DFT-r2SCAN gives Ba3BiRu2O9 [C2/c] a largest spin magnetic moment in an atom-centered sphere of 1.38 μ_B and an altermagnetic stabilisation energy, min E$_{other}$ − min E$_{AM}$ of -129 meV per magnetic atom.
DFT-r2SCAN predicts that FeRh4In3 [P4/mmm] has a largest spin magnetic moment in an atom-centered sphere of 3.47 μ_B.
DFT-r2SCAN predicts that GdSiO [R-3m] has a largest spin magnetic moment in an atom-centered sphere of 6.84 μ_B.
DFT-r2SCAN gives WCrRh6 [P-6m2] a largest spin magnetic moment in an atom-centered sphere of 2.67 μ_B.
r2SCAN+rVV10 gives CuCrSnTe$_4$ [Imma] a largest spin magnetic moment in an atom-centered sphere of 3.13 μ_B and an altermagnetic stabilisation energy, min E$_{other}$ − min E$_{AM}$ of -31 meV per magnetic atom.
DFT-r2SCAN gives FeRuIr$_2$ [Pmmm] a largest spin magnetic moment in an atom-centered sphere of 3.08 μ_B.
r2SCAN+rVV10 gives Na3BiNp2Se6 [C2/m] a largest spin magnetic moment in an atom-centered sphere of 3.74 μ_B.
DFT-r2SCAN gives Na6AmO6 [R-3] a largest spin magnetic moment in an atom-centered sphere of 3.31 μ_B.
DFT-r2SCAN predicts that Ti$_6$RhBi$_2$ [P-62m] has a largest spin magnetic moment in an atom-centered sphere of 0.72 μ_B.
DFT-r2SCAN predicts that RbNa2NiO2 [I4/mmm] has a largest spin magnetic moment in an atom-centered sphere of 0.81 μ_B.
r2SCAN+U predicts that Ca2TiReO6 [P2_1/m] has a largest spin magnetic moment in an atom-centered sphere of 1.18 μ_B and an altermagnetic stabilisation energy, min E$_{other}$ − min E$_{AM}$ of -37 meV per magnetic atom.
DFT-r2SCAN gives VCrMn3 [Cmcm] a largest spin magnetic moment in an atom-centered sphere of 3.57 μ_B.
DFT-r2SCAN gives Ta$_3$Co [Pm-3n] a largest spin magnetic moment in an atom-centered sphere of 0.94 μ_B and an altermagnetic stabilisation energy, min E$_{other}$ − min E$_{AM}$ of -15 meV per magnetic atom.
r2SCAN+U predicts that NiSeO2 [P1] has a largest spin magnetic moment in an atom-centered sphere of 1.62 μ_B.
DFT-r2SCAN predicts that HfMnGe [I4/mmm] has a largest spin magnetic moment in an atom-centered sphere of 3.51 μ_B, an average spin splitting in the highest 1 eV of occupied states of 0.310 eV, a splitting between spin-up and spin-down bands averaged over the bottom 1 eV of empty states of 0.34 eV, a highest degree of spin polarisation of an electric current of 41 % and an altermagnetic stabilisation energy, min E$_{other}$ − min E$_{AM}$ of 14 meV per magnetic atom.
DFT-r2SCAN predicts that Ti$_8$V$_2$Co [C2/m] has a largest spin magnetic moment in an atom-centered sphere of 1.78 μ_B.
DFT-r2SCAN gives CeNiAsO [P4/nmm] a largest spin magnetic moment in an atom-centered sphere of 0.69 μ_B.
r2SCAN+U gives Mn$_2$ZrF$_8$ [I-4] a largest spin magnetic moment in an atom-centered sphere of 4.22 μ_B and an altermagnetic stabilisation energy, min E$_{other}$ − min E$_{AM}$ of -0.2 meV per magnetic atom.
r2SCAN+U+rVV10 gives RbTlFe$_2$I$_8$ [C2/m] a largest spin magnetic moment in an atom-centered sphere of 3.82 μ_B.
DFT-r2SCAN predicts that MnC4N6 [Pnnm] has a largest spin magnetic moment in an atom-centered sphere of 4.17 μ_B, an average spin splitting in the highest 1 eV of occupied states of 0.014 eV, a splitting between spin-up and spin-down bands averaged over the bottom 1 eV of empty states of 0.021 eV and an altermagnetic stabilisation energy, min E$_{other}$ − min E$_{AM}$ of 4.6 meV per magnetic atom. Experimentally, it has an ordered moment of 4.61 μB (for Mn, neutron powder diffraction).
r2SCAN+U gives MgCoSi$_2$O$_6$ [C2/c] a largest spin magnetic moment in an atom-centered sphere of 2.62 μ_B.
DFT-r2SCAN predicts that CePtSi [I4$_1$md] has a largest spin magnetic moment in an atom-centered sphere of 0.86 μ_B and an altermagnetic stabilisation energy, min E$_{other}$ − min E$_{AM}$ of -22 meV per magnetic atom.
r2SCAN+rVV10 predicts that Na$_2$PuSbTe$_4$ [P2/m] has a largest spin magnetic moment in an atom-centered sphere of 4.95 μ_B.
DFT-r2SCAN predicts that NbMnGe [P-62m] has a largest spin magnetic moment in an atom-centered sphere of 3.28 μ_B.